At the r²SCAN level, LaAlTeO6 (P312) (temperature: 300) shows a lattice thermal conductivity in its best direction at 300 K by the Boltzmann equation in r2SCAN of 8.81 W/(m K), a mean lattice thermal conductivity with one isotope of each element at 300 K by the Boltzmann equation in r2SCAN of 8.32 W/(m K), a share of the heat-carrying phonons' scattering that is by four-phonon collisions at 300 K by the Boltzmann equation in r2SCAN of 4.0 %, a free path beyond which half of the heat is carried at 300 K by the Boltzmann equation in r2SCAN of 29.9 nm, a lattice thermal conductivity along a at 300 K by the Boltzmann equation in r2SCAN of 8.81 W/(m K) and a lattice thermal conductivity along b at 300 K by the Boltzmann equation in r2SCAN of 8.81 W/(m K). At the r²SCAN level, the 99Ru Mössbauer parameters of Ba2HO10Ru3 (No. 19) shows a mean isomer shift against Ru metal of 0.04 mm/s. According to r2SCAN+U, Ca2Cl9Cs3Pu (No. 164) has a magnetic moment of 0.40 μB per atom. At the r²SCAN level, γ-cupric molybdate shows a formation energy of -1.63 eV per atom. According to r²SCAN, FSTb (No. 129) has a strongest Raman line of 278 cm-1, a strongest Raman line percent of area of 46, a strongest Raman line efficiency of 180 ×10⁻⁹ per cm per sr, a total Raman efficiency of 390 ×10⁻⁹ per cm per sr and a mean electronic permittivity of 5.37. At the HSE06 level, α-Zn2V2O7 (C2/c) (+1.5% shear strain between [010] and [100]) shows a theoretical band gap of 4.03 eV. According to r2SCAN with HSE06 band edges, the O vacancy in AlLa2O6Sc (No. 14) (site multiplicity 4, Wyckoff letter e, coordinates 0.19 0.01 0.26) has a zero phonon line (hole capture at charge +1) of 3.25 eV, a relaxation energy (hole capture at charge +1) of 0.90 eV, a mean phonon energy (hole capture at charge +1) of 58 meV, a lower bound on the Huang Rhys factor (hole capture at charge +1) of 15.6, a classical barrier to nonradiative capture (hole capture at charge +1) of 1.53 eV and an emission peak if radiative (hole capture at charge +1) of 2.35 eV. According to r²SCAN, NiPt4Rh5 (No. 123) has a states at the Fermi level of 1.35 per eV per atom. At the r²SCAN level, Au5InPd6 (No. 65) shows an interband ε2 (0.5 eV) of 37, an interband ε2 (0.75 eV) of 25, an interband ε2 (1 eV) of 25, an interband ε2 (1.25 eV) of 26, an interband ε2 (1.5 eV) of 22 and an interband ε2 (2 eV) of 17. When GaNbO4 (C2/m) is measured, a = 12.66, b = 3.792, c = 6.615 Å (diffraction, on the paper's own axes). At the HSE06 level, gallium orthoniobate (GaNbO4) (No. 12) (+0.75% strain applied along the [100] axis) shows a lattice constant a of 12.60 Å, a lattice constant b of 3.769 Å, a lattice constant c of 6.604 Å, a density of 5.049 g/cm³, a mean distance to the nearest neighbour of 1.876 Å and a shortest distance from O to its first shell of neighbours of 1.784 Å. According to r²SCAN, cristobalite-type NOP (No. 24) (uniaxial strain ∥ [100]: +1.6%, transverse dimensions constant) has a lowest optical phonon at the zone centre (negative if imaginary) of 221.7 cm⁻¹, a mean electronic relative permittivity of 3.021 and a long-wavelength refractive index (mean over directions) of 1.738. According to r2SCAN+rVV10, anhydrous magnesium perchlorate (Mg(ClO4)2) (No. 14) has a density-of-states mass of the electrons of 0.69 mₑ, a density-of-states mass of the holes of 7.32 mₑ, an electrons' least distance to the next band, among the states near their edge of 1.13 eV, an electron mass in the lightest direction of 0.61 mₑ, an electron mass in the heaviest direction of 0.85 mₑ and a distance from the electrons' edge to the other spin's of 0.00 eV.